Calculated properties

Compound; Space group; System; Theory; B0 [GPa]; measured
C2N3S3; P21/c; -; r2SCAN+rVV10; 15; -
Y3ZnNiCuAl3; P-6; -; DFT (PBEsol); 89; -
BeCdS2; Pna21; -; r2SCAN meta-GGA; 76; -
Bi3La7N2; I4/mmm; -; r2SCAN+rVV10; 64; -
GdKSe2; R-3m; keeping the GdTlSe2 lattice; r2SCAN meta-GGA; 38; -
bismuthinite (Bi2S3); Pnma; -; r2SCAN+D3; 35; bulk modulus = 36.6 GPa
AuIn17Se27; P1; -; r2SCAN+rVV10; 30; -
AlAsBi3Ga3; Pmm2; -; DFT (PBEsol); 47; -
Tl2TiO5; C2/c; -; r2SCAN+rVV10; 158; -
ordered Sr0.5Ca0.5Sb2; Pm; -; r2SCAN+rVV10; 35; -
C2Ge2TiZr2; P-3m1; -; DFT (PBEsol); 155; -
GeZr3; P42/n; -; r2SCAN meta-GGA; 116; -
Ti3Cu2O; P4132; -; DFT (PBEsol); 178; -
Nb2S3; C2/m; -; r2SCAN meta-GGA; 93; -
Zn4B6O13; I-43m; -; r2SCAN meta-GGA; 201; bulk modulus = 196 GPa (from ultrasonic elastic constants)
AuNa2P; Cmcm; -; r2SCAN meta-GGA; 36; -
CaMg5In6; Immm; -; r2SCAN meta-GGA; 44; -
Mn8Ti5; Cm; -; r2SCAN meta-GGA; 72; -
CuN2P; I-42d; -; r2SCAN meta-GGA; 222; -
BeCo2Si; Fm-3m; -; r2SCAN meta-GGA; 241; -
CaHfNbIr2; I-4m2; -; DFT (PBEsol); 147; -
Y5S4; R-3m; -; r2SCAN meta-GGA; 84; -
BaHfTe3; Pnma; -; r2SCAN+rVV10; 39; -
IrO5V; C2/c; -; r2SCAN meta-GGA; 66; -